## HfSn2S4 (001) [Pnma]
r2SCAN+rVV10 results
E_vac − E_VBM: 4.24 eV

## Y3Cu4P4O2 [I4/mmm]
r2SCAN meta-GGA results
avg. Bader charge (Y): 2.02 e
avg. Bader charge (Cu): 0.18 e
avg. Bader charge (P): -0.99 e
avg. Bader charge (O): -1.41 e

## Sr2RhIr [Cm]
r2SCAN+rVV10 results
vertical distance between the top and bottom atoms of a layer: 3.83 Å
interlayer spacing in the crystal: 8.14 Å
shortest interlayer contact distance d_min: 4.78 Å

## Mg6Rh5Cu [Immm]
r2SCAN meta-GGA results
calculated band gap: 0.00 eV

## Zr4Sb3 [I-43d]
r2SCAN meta-GGA results
Vzz(Zr): 3.25 ×10²¹ V/m²
Zr-site field-gradient asymmetry parameter: 0.00
magnitude of the Zr quadrupole coupling constant: 13.8 MHz
Zr NQR frequency ν_NQR (highest line): 4.15 MHz
Vzz(Sb): 5.60 ×10²¹ V/m²
Sb-site field-gradient asymmetry parameter: 0.00

## SrYAgSe3 [C2/m]
optB88-vdW results
remark: doubtful: it includes the strain energy of another functional's geometry
enthalpy of formation: -1.59 eV/atom

## YGaO3/KTa0.5Sb0.5O3 on SrTiO3(001)
a dielectric-dependent hybrid+SOC results
ΔEv (YGaO3 relative to KTa0.5Sb0.5O3): 0.293 eV
calculated Eg(YGaO3): 5.972 eV
calculated Eg(KTa0.5Sb0.5O3): 5.484 eV

## Mg7Sn [I4/mmm]
r2SCAN meta-GGA results
worst-axis resistivity scaling figure of merit ρ0 × λ: 12.4 ×10⁻¹⁶ Ω m²

## ordered Hf0.75Zr0.25Pt3 [P4/mmm]
r2SCAN meta-GGA results
worst-axis resistivity scaling figure of merit ρ0 × λ: 107 ×10⁻¹⁶ Ω m²

## BaNiZn [Pnma]
r2SCAN meta-GGA results
interband part of Im ε(ω) at a photon energy of 3 eV: 7.7
interband part of Im ε(ω) at a photon energy of 5 eV: 3.6

## La3Ni4 [Cmcm]
r2SCAN meta-GGA results
plasma frequency: 2.39 eV
r.m.s. Fermi speed: 2.53 ×10⁵ m/s
resistivity–mean free path product (ρλ): 23.6 ×10⁻¹⁶ Ω m²
lowest plasma frequency ωp: 1.94 eV
maximum plasma frequency: 2.65 eV
ρ × λ (best axis): 20.3 ×10⁻¹⁶ Ω m²

## MgRhF6 (0001) [R-3], Mg-terminated, with 3 F beneath, from the bulk band edges
HSE06 hybrid DFT results
surface electron affinity χ: 9.18 eV

## TiRuAl2 [P4/mmm]
DFT-LDA results
density of states within about 0.2 eV of the Fermi energy: 0.912 states/eV per atom
mean Fermi speed: 3.177 10⁵ m/s

## wurtzite AlSb [P63mc], at 600 K
r2SCAN+rVV10 results
median heat-carrier MFP: 110 nm
median group velocity of heat-carrying phonons: 2.4 km s⁻¹
median τ of heat-carrying phonons: 36 ps

## hexagonal tungsten disilicide [P6222]
r2SCAN meta-GGA results
∂Pa/∂T at constant strain at 300 K: 5.2 MPa/K
thermal pressure slope ∂Pth/∂T along b at 300 K: 5.2 MPa/K
c-axis thermal pressure coefficient at 300 K: 4.5 MPa/K

## HfO2 [P-31m]
r2SCAN+U results
average volume per atom: 12.3 A^3/atom
measured: HfO2 (P21/c): volume 11.53 Å³/atom (diffraction)

## Cu2FeSiSe4 (101) [I-42m], terminated by half a layer of Fe, with Se beneath
r2SCAN meta-GGA results
γ_surf: 0.49 J/m2

## GeSi6C7 [Imm2]
TASK results
calculated band gap: 1.87 eV

## Na3Y3TeS8 [R-3m]
r2SCAN meta-GGA results
valence-band hole effective mass within the ab plane: 0.78 m_0
hole effective mass along [001]: 4.2 m_0

## Ba2Pd4GaSn3 [P-4m2]
r2SCAN meta-GGA results
calculated band gap: 0.00 eV

## strontium magnesium niobate [P-3m1]
r2SCAN meta-GGA results
enthalpy of formation: -3.21 eV/atom

## alpha-Al2O3 [R-3c], Ga on Al's site next to Zn on Al's site
PBE0 results
remark: some electrons of Ga_Al–Zn_Al(-3) may be the host's own; some electrons of Ga_Al(-2) may be the host's own
binding energy of the complex for Ga_Al²⁻ + Zn_Al⁻ ⇌ (Ga_Al-Zn_Al)³⁻ (isolated defects minus complex): -0.72 eV

## Cd0.125Zn0.875O/Mg0.1875Zn0.8125O on ZnO(0001)
HSE06+SOC results
remark: this method failed a lab check: barrier for holes
ΔEv (Cd0.125Zn0.875O relative to Mg0.1875Zn0.8125O): 0.186 eV

## TiNb2V [P4/mmm]
r2SCAN meta-GGA results
Ti 3d orbital occupancy per atom: 2.8
mean energy of the filled titanium 3d states measured from the Fermi level: -1.31 eV
Nb 4d orbital occupancy per atom: 4.4
mean energy of the filled niobium 4d states measured from the Fermi level: -1.80 eV
V 3d orbital occupancy per atom: 3.8
mean energy of the filled vanadium 3d states measured from the Fermi level: -1.64 eV